DFT results

r2SCAN+rVV10 predicts that monoclinic RbPuSn2F8 in P2/m has a depth of the other spin channel's band edge below the valence band maximum of 1.79 eV and an opposite-spin CBM relative to the overall CBM of 0.57 eV. r2SCAN gives Cr5S8 in C2/m a magnetic moment per atom of 0.62 Bohr magnetons per atom. r2SCAN predicts that hexagonal CaAu6Zn4 in P-6m2 has a R at λ = 450 nm of 70 %, a R at λ = 550 nm of 81 %, a R at λ = 633 nm of 82 % and a R at λ = 650 nm of 82 %. TASK gives Pb4CdS5 in I4/m a direction-averaged hole mass m_h (harmonic mean) of 0.363 m_e. r2SCAN+U gives trigonal K2BaMnV2O8 in P-3m1 an atomic volume of 14.8 Å^3/atom. Measurements on K2BaMnV2O8 (P-3m1) find a volume of 15.02 Å³/atom (293 K, diffraction). r2SCAN predicts that monoclinic Sc3Zr2 in C2/m has a stiffness coefficient c11 of 125 GPa, a stiffness coefficient c12 of 31.1 GPa, a stiffness coefficient c13 of 44.3 GPa, a stiffness coefficient c22 of 149 GPa, a stiffness coefficient c23 of 26.9 GPa and a stiffness coefficient c33 of 126 GPa. DD-r2SCANH with spin-orbit coupling predicts that cubic indium(III) oxide has a calculated band gap of 3.56 eV. Measurements on it find a band gap of 2.6 eV (298 K, indirect). r2SCAN+U predicts that SrCo2(PO4)2 in P-1 (at 600 K) has a cubic anharmonic force as a percentage of the harmonic force at classical thermal displacements of 20, a 100 × τ_4ph⁻¹/τ_total⁻¹ for heat-carrying modes of 27 and a tunnelling contribution as a percentage of thermal conductivity of 39. r2SCAN+rVV10 predicts that HfO2 (110) (Fm-3m)/NdAlO3 (01-12) (R-3c) has a work of separation (WoS) of 2.10 J/m2, a shortest nearest-neighbour distance across the interface of 1.97 Å and a dipole-induced potential shift at the interface of 1.45 eV. r2SCAN+rVV10 predicts that amorphous Si66Al26Ba8 oxynitride with 34% N (remark: a learned potential made the glass) has a Cahill minimum lattice thermal conductivity at room temperature of 1.2 W m-1 K-1, a Cahill minimum lattice thermal conductivity κ_min at high temperature of 1.5 W m-1 K-1, a compressional wave velocity of 6.86 km/s and a transverse sound speed c_T of 3.91 km/s. r2SCAN predicts that melt-quenched amorphous Sc-Al-Hf-O (cation ratio Sc:Al:Hf = 37:36:27) (remark: a learned potential made the glass) has a static dielectric constant of 14.860. r2SCAN predicts that Y3Mg3Pt2Ag in P-62m has a compression modulus of 81 GPa. r2SCAN gives RbScZnCl6 in P312 a maximum zone-centre phonon frequency ω_max of the modelled cell of 322.4 cm-1. r2SCAN + SOC gives conduction-band electrons in orthorhombic scandium(III) selenide (Sc2Se3) in Fddd (remark: The undoped crystal's own electrons and holes change the coefficient by 10 μV/K or more up to 10¹⁸ per cm³ at 900 K, and the second set's often at heavier doping and lower temperature too. Those values hang on the gap, and on giving electrons and holes the same relaxation time. r2SCAN usually makes a gap too narrow. HSE06 gives these bands a gap of 1.30 eV) a S at carrier concentration 1e+18 cm⁻³ and T = 900 K of -405 uV/K, a S at carrier concentration 1e+19 cm⁻³ and T = 900 K of -459 uV/K, a S at carrier concentration 1e+20 cm⁻³ and T = 900 K of -269 uV/K and a S at carrier concentration 1e+21 cm⁻³ and T = 900 K of -98 uV/K. r2SCAN+U+rVV10 gives rhombohedral Li2Mn3I8 in R-3m a heat of formation of -0.96 eV atom⁻¹. GW (G0W0@r2SCAN) gives tetragonal AgIn5Se4S4 in P-42m a calculated band gap of 1.43 eV.